Calculated properties

vdW-DF-cx run on C15 Fe2Lu finished: net spin moment = 0.9 μ_B/atom; vs observed: saturation moment per atom = 0.99 μB (4.2 K, saturation magnetization)
r²SCAN+rVV10 shifted to the HSE06 gap run on triclinic C16H11F3O in P-1, no. 2 finished: static refractive index n(0) = 1.83, optical dielectric constant = 3.34, refractive index at 589 nm = 1.92, zero-frequency electronic birefringence Δn(0) = 0.529, birefringence value (Δn) at λ = 589 nm = 0.678, Abbe's number = 10
r²SCAN run on cubic AuLaSrGe in F-43m, no. 216 finished: total DOS at the Fermi energy calculated with SOC = 0.06 per eV per atom
r²SCAN run on cubic AlCu4Mg in F-43m, no. 216 finished: Drude plasma frequency = 7.30 eV, rms Fermi velocity ⟨v_F²⟩^(1/2) = 7.73 ×10⁵ m/s, resistivity–mean free path product (ρλ) = 7.64 ×10⁻¹⁶ Ω m²
r²SCAN+rVV10 run on triclinic C19H12Cl2N2O4 in P-1, no. 2 finished: N 2p orbital occupancy per atom = 2.6, band center ε_2p − E_VBM of occupied N states = -5.77 eV, Cl 3p orbital occupancy per atom = 5.1, band center ε_3p − E_VBM of occupied Cl states = -3.35 eV
r²SCAN+rVV10 run on monoclinic CdBiSe2I in C2/m, no. 12 finished: constant-volume specific heat (Cv, 298 K) = 0.201 J/(g K)
r²SCAN+rVV10 run on F-43m AlAs(100) on top of F-43m ZnSe(100), fit 2 finished: min. cross-interface atomic distance = 2.39 Å
r²SCAN run on Li3Lu3Zn2Ag in P-62m finished: ρ_calc = 7.132 g/cc, mean nearest-neighbour distance = 2.785 Å, lattice parameter along the a axis = 6.860 Å, c-axis lattice parameter = 4.481 Å, average distance d_avg from Zn to the 3 nearest atoms = 2.688 Å, average distance d_avg from Ag to the 3 nearest atoms = 2.761 Å